Calculated properties

Q: What does DFT (r2SCAN) give for MgCu9Sb2 (space group R-3m)?
A: The magnitude of the Sb quadrupole coupling constant is 47.7 MHz and the highest pure quadrupole resonance frequency of antimony is 14.3 MHz.

In experiments on ErCeS3 (Pnma), the optical gap is 1.3 eV (roughly, at an unstated temperature, by diffuse reflectance).
Q: What does hybrid DFT (HSE06) give for ErCeS3 (space group P2_1/m) (remark: 4f levels left out)?
A: The computed energy band gap is 1.36 eV.

Q: What does DFT (r2SCAN) give for ordered LuCuSTe0.5Se0.5 (space group Cm)?
A: The lowest q = 0 optical phonon frequency ν_opt (minus sign if imaginary) is 59.37 cm⁻¹.

Task: estimate the vdW-DF-C09 result for the (100) surface of CdZnS2 (space group Pmn21) (5.9 Å film) (remark: doubtful: it includes the strain energy of another functional's geometry).
Answer: surface energy γ 0.63 J/m²

Q: What does r2SCAN+rVV10 give for NiTiSnSe3 (space group P21/m)?
A: The reflectivity at 450 nm is 41 %, the reflectivity at 550 nm is 41 %, the reflectivity at 633 nm is 40 % and the reflectivity at 650 nm is 40 %.

Task: estimate the hybrid DFT (HSE06) result for ordered CuAlTe0.5Se0.5S (space group P1).
Answer: mass per unit volume 4.361 g/cm3, nearest-neighbor distance averaged over all atoms 2.346 Å, a-axis lattice constant 5.589 Å, b-axis length 5.611 Å, unit cell dimension c 6.705 Å and average distance d_avg from S to the 4 nearest atoms 2.312 Å

Task: estimate the DFT (r2SCAN) result for GaZn5 (space group Cmmm).
Answer: ħω_p (intraband, unscreened) 11.34 eV, lowest principal unscreened plasma frequency 11.11 eV, lowest plasmon energy ħω_pl 12.68 eV, −ε1/ε2 at 633 nm 4.3, solar-weighted absorptance of an optically thick sample 9 % and T_vis of a 10 nm film 20 %

Q: What does DFT (r2SCAN) give for the Heusler GaMnRu2(110) surface?
A: The surface energy γ is 2.44 J/m².

Task: estimate the r2SCAN+SOC result for n-type conduction in HfSrF6 (space group P2_1/c).
Answer: thermopower at 900 K for a doping level of 1e+18 cm⁻³ -839 uV/K, thermopower at 900 K for a doping level of 1e+19 cm⁻³ -641 uV/K, thermopower at 900 K for a doping level of 1e+20 cm⁻³ -444 uV/K and thermopower at 900 K for a doping level of 1e+21 cm⁻³ -258 uV/K

Q: What does DFT (r2SCAN) give for Rb2LiBi (space group Cmcm) (-2% biaxial strain in the (001) plane)?
A: The lowest q = 0 optical phonon frequency ν_opt (minus sign if imaginary) is 38.23 cm⁻¹.

Task: estimate the DFT (r2SCAN) result for InPt5Mn2 (space group Pbam).
Answer: magnetic moment per atom 1.16 μB/atom

Q: What does DFT (r2SCAN) give for Co8VY3 (space group R3m)?
A: The saturation magnetization is 0.58 T and the Fermi-level spin polarization is -27 %.

Task: estimate the r2SCAN+U result for MnRb2P4O12 (space group P2_1/c).
Answer: max. atomic-sphere spin moment ms 4.30 μB and total energy of the lowest non-AM ordering minus that of the lowest AM ordering -0.9 meV per magnetic atom

Q: What does r2SCAN+SOC give for Bi4Ba8H2O (space group I4/mmm) (remark: The undoped crystal's own electrons and holes change the coefficient by 10 μV/K or more up to 10¹⁸ per cm³ at 600 K and up to 10¹⁹ at 900 K, and the second set's often at heavier doping and lower temperature too. Those values hang on the gap, and on giving electrons and holes the same relaxation time. r2SCAN usually makes a gap too narrow)?
A: The Seebeck coefficient at zero doping and T = 600 K is 57 uV/K and the Seebeck coefficient at zero doping and T = 900 K is 55 uV/K.

Task: estimate the r2SCAN+SOC result for free holes in InSbSe3 (space group Cmc2_1) (remark: The undoped crystal's own electrons and holes change the coefficient by 10 μV/K or more up to 10¹⁸ per cm³ at 600 K and up to 10¹⁹ at 900 K, and the second set's often at heavier doping and lower temperature too. Those values, of which some even have their sign reversed, hang on the gap, and on giving electrons and holes the same relaxation time. r2SCAN usually makes a gap too narrow. HSE06 gives these bands a gap of 0.58 eV).
Answer: maximum power factor divided by relaxation time at 300 K 11 ×10¹⁰ W/(m K² s), maximum power factor divided by relaxation time at 600 K 29 ×10¹⁰ W/(m K² s) and maximum power factor divided by relaxation time at 900 K 43 ×10¹⁰ W/(m K² s)

Q: What does DFT (r2SCAN) give for NiAg2Cu2Ir2 (space group P1) (P1 order with 68% unlike pairs)?
A: The mass per unit volume is 13.46 g/cm3, the nearest-neighbor distance averaged over all atoms is 2.591 Å, the a-axis lattice constant is 4.753 Å, the b-axis length is 7.063 Å and the unit cell dimension c is 7.095 Å.

Task: estimate the hybrid DFT (HSE06) result for spinel Ti2MgO4 (-1% strain applied along the [001] axis).
Answer: lowest q = 0 optical phonon frequency ν_opt (minus sign if imaginary) -70.42 cm⁻¹

Task: estimate the DFT (r2SCAN) result for Al2Zn2S5 (space group P2_1).
Answer: specific heat at constant volume at 298 K 0.562 J g⁻¹ K⁻¹

Task: estimate the DFT (r2SCAN) result for RbCu(SO4)2 (space group P-1).
Answer: E above hull 31 meV atom⁻¹, E_coh per atom 4.18 eV atom⁻¹ and mass per unit volume 3.33 g/cm3

In experiments on Rb3AuO (Pm-3m), the volume is 33.29 Å³/atom (diffraction).
Task: estimate the DFT (r2SCAN) result for cubic antiperovskite rubidium auride oxide.
Answer: volume per atom 33.4 Å3/atom

Q: What does r2SCAN+rVV10 give for P-6m2 WC(10-10) on P-3m1 SrZn2P2(10-11)?
A: The shortest interfacial contact distance is 2.34 Å and the interface dipole Δ is 1.68 eV.

Q: What does DFT (r2SCAN) give for Zr3Ti (space group Pmmn)?
A: The E_f is 0.04 eV atom⁻¹.

Task: estimate the r2SCAN+rVV10 result for Hf3P2S3 (space group Cmcm).
Answer: mass per unit volume 6.24 g/cm3, E_compound − E_competing phases 203 meV atom⁻¹ and E_coh per atom 5.93 eV atom⁻¹

Q: What does r2SCAN+rVV10 give for Ti2OSe2 (space group I4/mmm)?
A: The volume per atom is 19.2 Å3/atom.